| compound | symmetry | system | method | remark | result | expt. |
|---|---|---|---|---|---|---|
| amorphous germanium-arsenic-tellurium-selenium (34 at.% Ge, 10 at.% As, 26 at.% Te and 30 at.% Se) | - | - | r²SCAN+rVV10 | a learned potential made the glass; this method failed its lab check; its conductivities tend to be low | Allen-Feldman thermal conductivity (100 K) 0.134 W/(m K); Allen-Feldman thermal conductivity (150 K) 0.141 W/(m K); Allen-Feldman thermal conductivity (200 K) 0.144 W/(m K); Allen-Feldman thermal conductivity (250 K) 0.146 W/(m K); Allen-Feldman thermal conductivity (400 K) 0.148 W/(m K); Allen-Feldman thermal conductivity (500 K) 0.148 W/(m K) | - |
| AgCrMnS₄ | Imma | at 300 K | DFT (r2SCAN) | metallic, and in good metals electrons carry most of the heat; the lattice part leaves out scattering by electrons, so may be too high | lattice thermal conductivity within one 100 nm grain (a) 3.3 W/(m K); lattice thermal conductivity within one 100 nm grain (b) 3.8 W/(m K); lattice thermal conductivity within one 100 nm grain (c) 3.5 W/(m K) | - |
| La₄PdRu | C2/c | - | DFT (r2SCAN) | - | electrons per atom (filled shells, Pd 4d) 9.2; band centre from the Fermi level (filled shells, Pd 4d) -3.37 eV | - |
| Np₂Rb₃Se₆U | C2/m | - | hybrid DFT (HSE06) | - | calculated least direct gap 1.06 eV | - |
| LiBaSr2Sc2GaAs2O5 | Cmme | - | DFT (r2SCAN) | - | bulk modulus 82 GPa | - |
| F₁₀NaTi₃ | Fdd2 | - | r²SCAN+U | - | mean Bader charge (Na) 0.92 e; mean Bader charge (Ti) 2.23 e; mean Bader charge (F) -0.76 e | - |
| IrPdSi₂(010) | P2₁/m | 8.8 Å film | DFT-LDA | doubtful: it includes the strain energy of another functional's geometry | surface energy 2.16 J/m2 | - |
| ordered Mg₀.₂₅Zn₀.₇₅Se | I4̄2m | - | hybrid DFT (HSE06) | - | lattice thermal conductivity in its best direction at 300 K by the Boltzmann equation in HSE06 12.95 W/(m K) | - |
| NiSb₄SnTi₁₀ | I422 | - | DFT (r2SCAN) | - | wavelength (dip in reflectance) 520 nm; reflectance (dip in reflectance) 42 % | - |
| Ni₅Sn₅Ta₄ | I4̄ | - | DFT (r2SCAN) | - | nearest neighbours (Ta–Ni) 2.47 Å; nearest neighbours (Ni–Sn) 2.53 Å | - |
| MoB | I41/amd | +1.6% biaxial strain in the (100) plane | r²SCAN+rVV10+SOC | - | volume 10.5 Å³/atom | unstrained MoB (I41/amd): volume 10.23 Å³/atom (diffraction) |
| GaY₃Zn₂ | P3̄m1 | - | DFT (PBEsol) | - | resistivity times mean free path, ρλ (in the basal plane) 14.59 10⁻¹⁶ Ω m²; resistivity times mean free path, ρλ (along c) 15.89 10⁻¹⁶ Ω m²; Poisson's ratio (Hill average) 0.263; longitudinal speed of sound in a polycrystal 4.540 km/s; transverse speed of sound in a polycrystal 2.574 km/s; elastic Debye temperature 304.6 K | - |